Simulation summary

Formula  Space group  Case  experiment  Functional  Remark  Result
Cr (100) contact to 1L SnSe2  -  -  -  r2SCAN+rVV10 with HSE06 band edges  the sheet didn't stay whole; this method failed a lab check: a barrier's change between two contacts, against spectra  electron barrier height 0.325 eV; hole barrier height 1.11 eV
ureyite (NaCrSi2O6)  -  (110) surface plane, terminated by O over CrO, from the bulk band edges  -  r2SCAN+U  -  E_vac − E_CBM 3.37 eV
TiS3  P21/m  on the r2SCAN+rVV10 structure  band gap 0.9 eV (77 K, photocurrent spectroscopy)  HISS  -  calculated minimum direct energy gap 1.49 eV
NaLi3Cl2I2  C2  -  -  DFT (PBEsol)  -  shear sound speed (polycrystalline) 1.202 km/s; Debye temperature ΘD from the average sound velocity 134.1 K